{"compound": "PdSrSb", "space_group": "P63/mmc", "method": "r²SCAN+rVV10", "elastic constant C11 [GPa]": 123, "elastic constant C12 [GPa]": 84.6, "elastic constant C13 [GPa]": 33.2, "elastic constant C33 [GPa]": 67.6, "elastic constant C44 [GPa]": 26.1}
{"compound": "Zr4GaN3", "space_group": "Pm-3m", "method": "HSE06 hybrid DFT", "lowest optical-branch frequency at the BZ center (negative for an imaginary mode) [cm⁻¹]": 116.6}
{"compound": "C16H26Cl2N2O16", "space_group": "P-1", "method": "r²SCAN+rVV10", "elastic constant C44 [GPa]": 10.5, "elastic constant C55 [GPa]": 8.8, "elastic constant C66 [GPa]": 10.9, "elastic constant C14 [GPa]": 1.6, "elastic constant C15 [GPa]": 0.4, "elastic constant C16 [GPa]": -0.5}
{"compound": "Zr3Ni2Pd2Sb4", "space_group": "Pm", "method": "HSE06 with spin–orbit coupling", "intrinsic Seebeck coefficient at 300 K [μV K⁻¹]": -17, "intrinsic Seebeck coefficient at 600 K [μV K⁻¹]": -20, "intrinsic Seebeck coefficient at 900 K [μV K⁻¹]": -23}
{"compound": "FeLi4SbTe2O12", "space_group": "P1", "method": "r²SCAN+U", "formation energy per atom [eV atom⁻¹]": -1.73}
{"compound": "CuYBaSe3", "space_group": "Cmcm", "system": "Y 3d core level, reference: yttrium, in space group 194", "method": "r2SCAN meta-GGA", "E_B referred to the valence-band maximum (VBM) [eV]": 156.92, "core-level ΔE_b [eV]": 1.12, "ΔBE (initial-state contribution) [eV]": -0.08, "final-state relaxation component of ΔBE [eV]": 1.21}
{"compound": "TiNp3Tl3S8", "space_group": "R-3m", "method": "r²SCAN+rVV10", "magnetization [T]": 0.35, "spin polarization at the Fermi level [%]": 100}
{"compound": "SnZnK2Te4", "space_group": "I-42m", "method": "r2SCAN meta-GGA", "net magnetic moment μ [μ_B/atom]": 0.00}
{"compound": "NpRbTeSe", "space_group": "R3m", "method": "r²SCAN+rVV10", "average volume per atom [Å^3/atom]": 35.5}
{"compound": "Cr2B (dichromium boride)", "space_group": "C2/m", "method": "r2SCAN meta-GGA", "electric field gradient V_zz at B [×10²¹ V/m²]": 0.08, "η_Q(B)": 0.70, "abs(C_Q) for B [MHz]": 0.076, "max. NQR freq. (B) [MHz]": 0.041}
{"compound": "Au5RuLa8", "space_group": "I-4", "method": "r2SCAN meta-GGA", "NN La–Ru separation [Å]": 2.77, "NN La–Au separation [Å]": 2.99}
{"compound": "TiCrMg2N4", "space_group": "C2/m", "system": "u: 5.7, j: 0.45, double counting: fixed, bands: pbesol, kelvin: 600", "method": "PBEsol+DMFT at 600 K with U = 5.7 eV, J = 0.45 eV and a fixed double counting", "proportion of states on the magnetic ions at the poorer edge of the DMFT band gap, defined as 0 if the gap is absent or set by a broad band [%]": 0.00}
{"compound": "Bi3Ca4Sr2F2", "space_group": "I4/mmm", "method": "r²SCAN+rVV10", "electric field gradient V_zz at Sr [×10²¹ V/m²]": -0.27, "η_Q(Sr)": 0.00, "abs(C_Q) for Sr [MHz]": 1.96, "max. NQR freq. (Sr) [MHz]": 0.327, "electric field gradient V_zz at Ca [×10²¹ V/m²]": 1.96, "η_Q(Ca)": 0.00}
{"compound": "BiNi4Sc", "space_group": "F-43m", "method": "r2SCAN meta-GGA", "colour parameter L*": 84, "a*": 0.00, "colour coordinate b*": 1, "CIELAB chroma": 1}
{"compound": "PdNi6Sc12", "space_group": "Im-3", "method": "r2SCAN meta-GGA", "average volume per atom [Å^3/atom]": 18.7}
{"compound": "Mn3Ag6Cl14", "space_group": "P3", "method": "HSE06 hybrid DFT", "largest magnitude of the magnetisation integrated over one Mn-centred atomic sphere [Bohr magnetons]": 4.49, "largest magnitude of the magnetisation integrated over one Ag-centred atomic sphere [Bohr magnetons]": 0.16}
{"compound": "Mg3Co2O7", "space_group": "Cmc21", "method": "r²SCAN+U", "magnetization [T]": 0.21}
{"compound": "InCu3AuNi", "space_group": "P3m1", "method": "RPA@r²SCAN", "formation energy per atom [eV atom⁻¹]": -0.01}
{"compound": "ordered Hf0.5Zr0.5SSe", "space_group": "C2/m", "system": "sheet, 3-layer stack", "method": "r²SCAN+rVV10", "cleaving energy [J/m^2]": 0.31}
{"compound": "ordered Hf0.5Zr0.5O2", "space_group": "P4/nbm", "method": "r2SCAN meta-GGA", "conduction-band effective mass parallel to the ab plane [mₑ]": 0.97, "electron effective mass along c [mₑ]": 0.81}
{"compound": "BeZr2SiTe", "space_group": "P-6m2", "system": "spin-orbit: if heavy", "method": "the Boltzmann equation for a metal (on r²SCAN's electron-phonon coupling, with PBEsol's spin-orbit correction)", "intrinsic (phonon-limited) resistivity ρ_e-ph at T = 300 K (r²SCAN plus SOC correction, if any) [μΩ cm]": 23.28, "electrical resistivity due to phonon scattering at 300 K along the least resistive direction [μΩ cm]": 22.89, "electrical resistivity anisotropy ratio (max/min)": 1.05, "r2SCAN electron mean free path at 300 K, including any spin-orbit correction [nm]": 17.6, "Drude momentum relaxation time of electrons at 300 K in r2SCAN, with any spin-orbit coupling correction included [fs]": 31.8, "electrical resistivity of a square nanowire 8 nm wide at 300 K (r2SCAN, with any SOC correction) [μΩ cm]": 56.7}
{"compound": "PtOF2", "space_group": "Pca21", "system": "F(O)", "method": "r²SCAN+rVV10 with HSE06 band edges", "E_ZPL (hole capture, initial charge 0) [eV]": 1.31, "d_FC (hole capture, initial charge state 0) [eV]": 0.25, "mean energy of the phonons coupled to hole capture by a centre of charge 0 [meV]": 49, "emission peak energy for radiative hole capture in charge state 0 [eV]": 1.06}
{"compound": "Cu2YCeO2Te2", "space_group": "P4mm", "method": "r2SCAN meta-GGA", "mean Bader charge on cerium atoms [e]": 1.97, "mean Bader charge on yttrium atoms [e]": 2.15, "mean Bader charge on copper atoms [e]": 0.24, "mean Bader charge on oxygen atoms [e]": -1.39, "mean Bader charge on tellurium atoms [e]": -0.90}
{"compound": "wurtzite gallium monoarsenide", "system": "(11-20) in-plane biaxial strain of -1.5%", "experimental value": "unstrained GaAs (F-43m): volume = 22.59 Å³/atom (diffraction)", "method": "HSE06 hybrid DFT", "average volume per atom [Å^3/atom]": 22.4}